Calculated properties

When Pt7Cu2 in P-31m is calculated with r²SCAN, the convex hull distance ΔE_hull is 25 meV atom⁻¹, the cohesive energy per atom is 5.39 eV/atom, the DOS at the Fermi level is 0.91 per eV per atom, the unrenormalized Sommerfeld coefficient γ0 is 19.44 mJ/(mol K²), the calculated density is 18.9 g/cm3 and the ΔHf (incl. SOC) is -0.095 eV/atom.
We ran PBEsol+DMFT on Mg2Co2Si in P4/mbm and found that its linear specific heat coefficient γ is 14.115 mJ/(mol K²).
We ran GGA-PBEsol on MgZnGe2O6 in R3 and found that its ε∞ (isotropic average) is 4.001, its directionally averaged linear coefficient of thermal expansion (CTE) at 300 K is 7.943 10⁻⁶/K, its mean Gruneisen parameter ⟨γ⟩ (300 K) is 1.363, its constant-pressure heat capacity (Cp) at 300 K is 185.0 J/(mol K), its entropy (298.15 K) is 160.2 J/(mol K) and its long-wavelength index of refraction (isotropic average) is 2.000.
When monoclinic AsNiSb in No. 14 is calculated with PBEsol+DMFT, the linear specific heat coefficient γ is 3.468 mJ/(mol K²).
We ran r²SCAN on hexagonal PdPtSi in No. 189 and found that its convex hull distance ΔE_hull is 13 meV atom⁻¹, its cohesive energy per atom is 5.55 eV/atom, its DOS at the Fermi level is 0.18 per eV per atom, its unrenormalized Sommerfeld coefficient γ0 is 1.23 mJ/(mol K²), its calculated density is 12.66 g/cm3 and its ΔHf (incl. SOC) is -0.714 eV/atom.
When LiMnH3 in Pmmn is calculated with r²SCAN, the convex hull distance ΔE_hull is 0.0 meV atom⁻¹, the cohesive energy per atom is 2.59 eV/atom, the DOS at the Fermi level is 0.15 per eV per atom, the unrenormalized Sommerfeld coefficient γ0 is 1.80 mJ/(mol K²) and the calculated density is 3.04 g/cm3.
When orthorhombic Al3P2Sb in No. 44 is calculated with PET-OMAD-S (machine-learned potential), the lowest optical phonon frequency at Γ (imaginary shown as negative) is 85.70 cm-1, the directionally averaged linear coefficient of thermal expansion (CTE) at 300 K is 3.505 10⁻⁶/K, the mean Gruneisen parameter ⟨γ⟩ (300 K) is 0.473, the constant-pressure heat capacity (Cp) at 300 K is 129.12 J/(mol K) and the entropy (298.15 K) is 153.18 J/(mol K).
We ran r²SCAN on monoclinic Au4Th in No. 12 and found that its convex hull distance ΔE_hull is 50 meV atom⁻¹, its cohesive energy per atom is 4.50 eV/atom, its DOS at the Fermi level is 0.40 per eV per atom, its unrenormalized Sommerfeld coefficient γ0 is 4.70 mJ/(mol K²), its calculated density is 16.11 g/cm3 and its ΔHf (incl. SOC) is -0.581 eV/atom.
We ran r²SCAN on BaCuGe3 in I4mm and found that its convex hull distance ΔE_hull is 35 meV atom⁻¹, its cohesive energy per atom is 3.88 eV/atom, its DOS at the Fermi level is 0.19 per eV per atom, its unrenormalized Sommerfeld coefficient γ0 is 2.20 mJ/(mol K²) and its calculated density is 6.56 g/cm3.
When Ba3Pt2InO9 in P63/mmc is calculated with r²SCAN, the convex hull distance ΔE_hull is 2 meV atom⁻¹, the cohesive energy per atom is 4.90 eV/atom, the DOS at the Fermi level is 0.52 per eV per atom, the unrenormalized Sommerfeld coefficient γ0 is 18.3 mJ/(mol K²), the calculated density is 8.12 g/cm3 and the ΔHf (incl. SOC) is -1.896 eV/atom.
We ran r²SCAN+rVV10, harmonic on hexagonal Hf3Se2 in No. 194 and found that its upper-to-lower edge frequency ratio of the lowest phonon band gap (r2SCAN, 1 if no gap) is 1, its ZPVE (r²SCAN) is 28.6 meV atom⁻¹ and its entropy of lattice vibrations at 298 K at the r2SCAN level is 173.5 J/(mol K).
We ran r²SCAN on tetragonal BaGe2NiRu in No. 119 and found that its convex hull distance ΔE_hull is 9 meV atom⁻¹, its cohesive energy per atom is 4.67 eV/atom, its DOS at the Fermi level is 0.27 per eV per atom, its unrenormalized Sommerfeld coefficient γ0 is 3.25 mJ/(mol K²) and its calculated density is 7.06 g/cm3.
We ran r²SCAN on anti-ReO3 Cu3N and found that its S_vib at 50 K is 14.8 J/(mol K), its S_vib at 100 K is 44.4 J/(mol K), its S_vib at 200 K is 88.8 J/(mol K), its S_vib at 298 K is 120.0 J/(mol K), its S_vib at 600 K is 182.8 J/(mol K) and its S_vib at 1000 K is 232.0 J/(mol K).
When rhombohedral Al3Sc in No. 166 is calculated with PET-OMAD-S (machine-learned potential), the directionally averaged linear coefficient of thermal expansion (CTE) at 300 K is 14.95 10⁻⁶/K, the mean Gruneisen parameter ⟨γ⟩ (300 K) is 1.687, the constant-pressure heat capacity (Cp) at 300 K is 91.28 J/(mol K) and the entropy (298.15 K) is 95.32 J/(mol K). When Al3Sc (Pm-3m) is measured, the linear thermal expansion coefficient is 16 10⁻⁶/K (polycrystal, 298 to 1173 K, push-rod dilatometry).
When orthorhombic As3CoMn3Rh2 in No. 38 is calculated with r²SCAN, the convex hull distance ΔE_hull is 15 meV atom⁻¹, the cohesive energy per atom is 4.21 eV/atom, the DOS at the Fermi level is 0.57 per eV per atom, the unrenormalized Sommerfeld coefficient γ0 is 12.06 mJ/(mol K²) and the calculated density is 8.35 g/cm3.
We ran r²SCAN on monoclinic Ni7Pd5 in No. 12 and found that its convex hull distance ΔE_hull is 68 meV atom⁻¹, its cohesive energy per atom is 4.37 eV/atom, its DOS at the Fermi level is 0.92 per eV per atom, its unrenormalized Sommerfeld coefficient γ0 is 25.9 mJ/(mol K²) and its calculated density is 10.32 g/cm3.